Computed values

Calculations on orthorhombic Mg2Ni2Ge in Immm with DFT-r2SCAN yield a bulk modulus of 98 GPa.
With DFT-r2SCAN, we obtain for monoclinic CeP5 in P21/m a bulk modulus of 40 GPa.
Calculations on FePO4 in C2 with r2SCAN+U yield a bulk modulus of 59 GPa. As measured, FePO4 (P3121) has a bulk modulus of 24.2 GPa (high-pressure neutron powder diffraction).
With DFT-r2SCAN, we obtain for rhombohedral BaCa2MnPHF4 in R-3m a bulk modulus of 62 GPa.
With DFT-r2SCAN, we obtain for rhombohedral PuSe in R-3m a bulk modulus of 64 GPa. Measurements on PuSe (Fm-3m) find a bulk modulus of 98 GPa.
Calculations on Ge3S2Se4 in P-3m1 with DFT (LDA) yield a bulk modulus of 42 GPa.
Calculations on orthorhombic ZnZr6N4 in Cmcm with DFT-r2SCAN yield a bulk modulus of 194 GPa.
Calculations on monoclinic Pt6Cu5In in P2/m with DFT-r2SCAN yield a bulk modulus of 205 GPa.
With r2SCAN+U, we obtain for orthorhombic GdTiO3 in Pnma a bulk modulus of 188 GPa.
With EAM (force field), we obtain for Fe2Co2Pt5Au3 in Cm a bulk modulus of 233 GPa.
Calculations on hexagonal ScAu2Ga in P63/mmc with DFT-r2SCAN yield a bulk modulus of 124 GPa.
With PET-MAD-S 1.6 (machine-learned potential), we obtain for rhombohedral NaBa2TlI6 in R3 a bulk modulus of 13 GPa.
Calculations on monoclinic Ca2CrRuO6 in P21/c with r2SCAN+U yield a bulk modulus of 185 GPa.
Calculations on tetragonal AgInGe2As4 in I-4 with DFT-r2SCAN yield a bulk modulus of 63 GPa.
With r2SCAN+rVV10, we obtain for GaO(OH) in R3m a bulk modulus of 122 GPa.
With r2SCAN+U, we obtain for Y2MnSnO6 in R3 a bulk modulus of 138 GPa.
With r2SCAN+rVV10, we obtain for MgPd2 in Pnma a bulk modulus of 133 GPa.
Calculations on orthorhombic Ca8Zn6CdSn in Cmmm with PET-OMat-S (machine-learned potential) yield a bulk modulus of 31 GPa.
Calculations on rhombohedral NaBa3TaO6 in R-3c with DFT-r2SCAN yield a bulk modulus of 93 GPa.
Calculations on hydrodresserite (BaAl2(CO3)2(OH)4·3H2O) with r2SCAN+rVV10 yield a bulk modulus of 48 GPa.
Calculations on tetragonal Hf7ZrO16 in I-4m2 with r2SCAN+rVV10 yield a bulk modulus of 208 GPa.
With DFT-r2SCAN, we obtain for rhombohedral Ca3Pt7Al2 in R-3m a bulk modulus of 141 GPa.
Calculations on Ag2SbTe3 in Immm with r2SCAN+rVV10 yield a bulk modulus of 62 GPa.
With DFT-r2SCAN, we obtain for monoclinic TaNb3N in P2/m a bulk modulus of 222 GPa.